Calculated properties

At the hybrid DFT (HSE06) level, Cl on O's site in Cu2O [Pn-3m] shows a metastable E(+1/0) - E_VBM of 1.39 eV and a metastable E_CBM - E(+1/0) of 0.64 eV.
According to hybrid DFT (HSE06), AlNaMg₂Te₄ [I-42m] has a m_e* of 0.19 m_0.
According to DFT (r2SCAN), Hg₂PbS₃ [Cc] (remark: doubtful: the cell's symmetry or starting geometry may have kept it from a lower structure) has a lowest zone-center optical phonon frequency (negative if imaginary) of 12.40 1/cm.
According to r²SCAN+rVV10, GaAl₃Sc₄O₁₂ [P-1] has a formation energy of -3.5 eV/atom.
At the DFT (PBEsol) level, Mg substituting for Nb in LiNbO2 [P63/mmc] (1 in 8) shows a calculated largest energy gap near the Fermi level of 0.395 eV and a calculated HOMO-LUMO energy gap ΔE_HL of 0.000 eV.
According to SevenNet-l3i5 (machine-learned potential), Ga₇P₂As₂Sb₃ [R3m] has a lowest zone-center optical phonon frequency (negative if imaginary) of 27.95 1/cm.
At the DFT (r2SCAN) level, Zr₃Sr₄O₁₀ [Pbca] shows a calculated band-gap energy of 4.3 eV.
According to SevenNet-0 (machine-learned potential), MoWZn₂N₄ [P-6m2] (remark: without LO-TO splitting) has a highest optical phonon frequency at Γ of 841 1/cm.
According to DFT (r2SCAN), AgNa₃O₂ [Ibam] has a V/N of 14 Å³ per atom. When AgNa3O2 (Ibam) is measured, the volume is 14.68 Å³/atom (diffraction).
According to HSE06+SOC, n-type carriers in SrBa₃Ge₂ [Ibam] has a highest power factor normalised by the relaxation time at 300 K of 5.1 ×10¹⁰ W/(m K² s), a highest power factor normalised by the relaxation time at 600 K of 18 ×10¹⁰ W/(m K² s) and a highest power factor normalised by the relaxation time at 900 K of 30 ×10¹⁰ W/(m K² s).
At the DFT (r2SCAN) level, AuPt₄Y₂Ge₃ [P-4m2] shows an Y-4d N(E_F) per eV per Y atom of 0.68, a Pt-5d N(E_F) per eV per Pt atom of 0.42, an Au-5d N(E_F) per eV per Au atom of 0.14, a Ge-4s N(E_F) per eV per Ge atom of 0.029 and a Ge-4p N(E_F) per eV per Ge atom of 0.55.
At the r²SCANh level, ZnMg₁₅Ge₈Si₈N₃₂ [P1] shows a calculated band-gap energy of 3.9 eV.
According to r²SCAN+rVV10, Nb₄SnBa₆O₁₈ [R-3m] has a G-modulus of 71 GPa and a Young's modulus E of 181 GPa.
According to DFT (r2SCAN), IrTeSe₂ [P1] has a density of states at the Fermi level with spin-orbit coupling of 0.04 per eV per atom.
According to DFT (r2SCAN), Ba3MgTaNbO9 [P3m1] has a Ta quadrupolar coupling constant C_Q (absolute value) of 201 MHz, a Ta NQR frequency ν_NQR (highest line) of 43.0 MHz, an EFG tensor eigenvalue V_zz for Nb of 1.11 ×10²¹ V/m², a Nb-site field-gradient asymmetry parameter of 0.00, a Nb quadrupolar coupling constant C_Q (absolute value) of 8.58 MHz and a Nb NQR frequency ν_NQR (highest line) of 1.43 MHz.
According to r²SCAN+rVV10, Fr2CuVS4 [Fddd] has an EFG tensor eigenvalue V_zz for Fr of -13.1 ×10²¹ V/m², a Fr-site field-gradient asymmetry parameter of 0.66, an EFG tensor eigenvalue V_zz for Cu of -1.43 ×10²¹ V/m², a Cu-site field-gradient asymmetry parameter of 0.00, a Cu quadrupolar coupling constant C_Q (absolute value) of 7.61 MHz and a Cu NQR frequency ν_NQR (highest line) of 3.81 MHz.
According to hybrid DFT (HSE06), a carbon substitutional on arsenic next to a copper substitutional on gallium (CAs–CuGa) in zinc-blende GaAs [F-43m] (remark: C_As–Cu_Ga(0) may not be converged) has an E(0/-1) - E_VBM of 0.12 eV and an E_CBM - E(0/-1) of 1.23 eV.
At the HSEsol level, Ir₇CoRu₄ [C2] shows a calculated band-gap energy of 0.0 eV.
At the DFT (r2SCAN) level, Zn2In3Ga9 [Immm] shows a width of the hyperbolic frequency range of 0.00 eV and a mean imaginary dielectric constant ε₂ due to interband transitions at wavelengths of 800 to 2500 nm of 114.
At the mBJ level, CaAu₂SiTe₄ [I-42m] shows a directionally averaged hole effective mass (harmonic mean) of 0.405 m_0.
At the r²SCAN+rVV10 shifted to the HSE06 gap level, Rb2AgInCl6 [R-3] shows a RI at 589 nm (polarization ⊥ c) of 1.87 and a refractive index for 589 nm light polarised parallel to the c-axis of 1.86.
At the PBEsol+DMFT at 600 K, paramagnetic level, Nb₈TiCrO₇ [P4/mmm] (double counting: following, bands: pbesol, kelvin: 600) shows an energy gap from paramagnetic DMFT of 0.0 eV, a long-time μ_loc (DMFT) of 2.06 μB and an equal-time local moment from DMFT of 2.84 μB.
According to DFT (r2SCAN), Ti₄N₃S [P6₃/mmc] has a mean Ti Bader volume of 8.2 Å³, a mean N Bader volume of 11.6 Å³ and a mean S Bader volume of 18.0 Å³.
At the DFT (r2SCAN) level, Ta3Sb(PO4)6 [R3] (at 300 K) shows an upper cut-off frequency enclosing 50% of the integrated spectral thermal conductivity κ(ω) for 100 nm grains of 41 1/cm.
According to DFT (r2SCAN), La3CeNd2N6 [C2/m] has an ε_2 at 3 eV excluding the intraband (Drude) term of 5.4 and an ε_2 at 5 eV excluding the intraband (Drude) term of 3.4.
According to optB86b-vdW, MoTiCN [P6₃mc] has a DOS within ~0.4 eV of E_F of 0.614 states/eV per atom, a spin polarisation near the Fermi level of 4.13 % and a largest on-site spin moment of 0.528 μB.
According to DFT (r2SCAN), CsUO3Cl [P21/m] (at 300 K) has a 3rd-order/2nd-order force ratio in percent for thermal displacements with classical statistics of 16, a percentage contribution of four-phonon processes to the scattering of heat-carrying phonons of 21 and a 100 × κ_C/(κ_P + κ_C) of 14.
At the r²SCAN+rVV10 level, WO3 [P63] shows a magnetic moment per atom of 0.0 μ_B/atom.
At the PBEsol+DMFT level, the (0001) surface of PtNi2Ge4 [R-3m] (16.9 Å film) shows a maximum PM-phase persistent d-shell moment of 0.038 μB, a largest instantaneous d-shell magnetic moment of 0.994 μB and a quasiparticle mass enhancement 1/Z of 1.080.
According to r²SCANh, SnBe₂GeP₄ [I-4] (remark: without LO-TO splitting) has a highest optical phonon frequency at Γ of 599 1/cm.
At the r²SCAN+SOC level, VNi6Pt [P-6m2] shows an orbital moment μ_L of V for spins parallel to the c axis of -0.012 μB, an orbital magnetic moment of vanadium with spins along the a axis of 0.003 μB and an orbital magnetic moment of platinum with spins along the a axis of 0.060 μB.
According to DFT (r2SCAN), Al₉FeLa [P6₃/mmc] has a mean imaginary dielectric constant ε₂ due to interband transitions at wavelengths of 800 to 2500 nm of 58.